At the HISS level, the (010) surface of SrYAgSTe2 (space group Cmcm) (14.3 Å film) shows a surface ionization energy of 4.1 eV. According to DFT-r2SCAN, CdBeGe2N4 (space group #82) has a formation energy of -0.3 eV per atom. At the DFT-r2SCAN level, Pr2(CO3)3 (space group #199) shows a mean Bader basin volume (Pr) of 17.1 Å³, a mean Bader basin volume (C) of 3.3 Å³ and a mean Bader basin volume (O) of 15.9 Å³. According to DFT-HSE06, the complex formed by a carbon substitutional on nitrogen and the gallium vacancy in wurtzite gallium mononitride (space group #186) (remark: C_N–v_Ga(0) can rearrange into a lower defect; C_N–v_Ga can rearrange into a lower defect) has a metastable transition level above valence band (+1/0) of 1.42 eV, a metastable transition level below conduction band (+1/0) of 1.77 eV, a metastable transition level above valence band (0/-1) of 2.86 eV and a metastable transition level below conduction band (0/-1) of 0.33 eV. According to r2SCAN+rVV10 with HSE06 band edges, the rhombohedral RbDyO2(10-11)/tetragonal barium titanate (110) heterointerface (remark: 4f levels left out) has a valence offset (film less substrate) of -0.34 eV and a conduction offset (film less substrate) of 1.41 eV. According to r2SCAN+rVV10, C5H8N6O (space group #2) has a mean Bader charge (C) of 1.08 e, a mean Bader charge (H) of 0.47 e, a mean Bader charge (O) of -1.25 e and a mean Bader charge (N) of -1.32 e. According to r2SCAN+rVV10 with HSE06 band edges, the tetragonal lanthanum copper oxysulfide (102)/defect chalcopyrite zinc aluminum telluride (100) heterointerface has a valence offset (film less substrate) of 1.32 eV and a conduction offset (film less substrate) of 1.98 eV. According to DFT-PBEsol, nantokite (copper monochloride) has a lattice constant a of 5.296 Å. In experiments on it, a = 5.42 Å (ZnS type). At the r2SCAN+rVV10 level, Ac2HgO2 (space group #139) shows a reflectance (450 nm) of 19 %, a reflectance (550 nm) of 13 %, a reflectance (633 nm) of 29 % and a reflectance (650 nm) of 45 %. According to DFT-r2SCAN, AlSiO3 (space group #162) (+1% biaxial strain in the (0001) plane) has a hole mass (harmonic mean over directions) of 0.860 m_e, an energy relative to the unstrained cell of 2.716 meV/atom and a mean in-plane stress, positive in tension of 4.293 GPa. At the r2SCAN+U level, SrNi2(AsO4)2 (space group #148) (at 300 K) shows a cubic forces at classical thermal displacements percent of harmonic of 16 and a tunnelling percent of conductivity of 24. At the DFT-r2SCAN level, Dy3WO6(BO3) (space group #173) shows a bulk modulus of 138 GPa. At the DFT-r2SCAN level, the LaPt5/zinc oxide (0001) metal-semiconductor junction shows an interface energy of 0.44 J/m². According to r2SCAN with HSE06 band edges, Al on Ge's site in Ge2ON2 (space group Cmc21) (in equilibrium with the phases into which the crystal would decompose) (remark: further charges may be stable) has a formation energy with Fermi level in mid gap of 1.98 eV. According to r2SCAN+rVV10, Nb2O2F3 (space group #15) has a volume of 13 Å³ per atom. In the lab, it shows a volume of 12.79 Å³/atom (296 K, diffraction). At the DFT-r2SCAN level, CuPdSe (space group #12) shows a unscreened plasma energy of free electrons of 3.88 eV, a least unscreened plasma energy over polarisations of 3.14 eV, a lowest plasmon of 17.15 eV, a sunlight absorbed by an opaque piece of 49 %, a daylight through a 10 nm film of 36 % and a width of hyperbolic range of 0.00 eV. At the DFT-r2SCAN level, Fe3CoAl4 (space group #123) shows a plasma frequency of 2.74 eV, a rms Fermi velocity of 3.96 ×10⁵ m/s, a resistivity times mean free path of 27.4 ×10⁻¹⁶ Ω m², a lowest plasma frequency of 2.65 eV, a highest plasma frequency of 2.79 eV and a resistivity times mean free path along best axis of 24.2 ×10⁻¹⁶ Ω m². At the BEEF-vdW level, Sr2CdSeO6 (space group #225) shows a longitudinal speed of sound in a polycrystal of 5.586 km/s, a transverse speed of sound in a polycrystal of 2.940 km/s and an elastic Debye temperature of 411.4 K. At the DFT-r2SCAN level, YNiSb (space group #216) (at 600 K) shows a median free path (heat carriers) of 11 nm, a median speed (heat carriers) of 2.6 km/s and a median lifetime (heat carriers) of 4.0 ps. According to DFT-HSE06, UTe7O24 (space group R-3) (temperature: 300) has a lattice thermal conductivity along c at 300 K by the Boltzmann equation in HSE06 of 35.79 W/(m K). At the DFT-r2SCAN level, NiAs-type BaO (space group P63/mmc) shows a lowest optical phonon at the zone centre (negative if imaginary) of 79.17 cm⁻¹. According to DFT-r2SCAN, Ag3NSeO3 (space group #161) has an elastic constant (C11) of 80.4 GPa, an elastic constant (C12) of 51.8 GPa, an elastic constant (C13) of 42.1 GPa, an elastic constant (C33) of 64.8 GPa, an elastic constant (C44) of 10.4 GPa and an elastic constant (C14) of 7.6 GPa. At the DFT-PBEsol level, Y5ScSb6 (space group #12) (+1.5% biaxial strain in the (001) plane, other dimensions held) shows a density of states within about 0.4 eV of the Fermi level of 0.177 states/eV per atom, an energy relative to the unstrained cell of 5.434 meV/atom and a mean in-plane stress, positive in tension of 2.062 GPa. At the DFT-HSE06 level, La3GdHf4O14 (space group #166) shows a calculated band gap of 5.7 eV.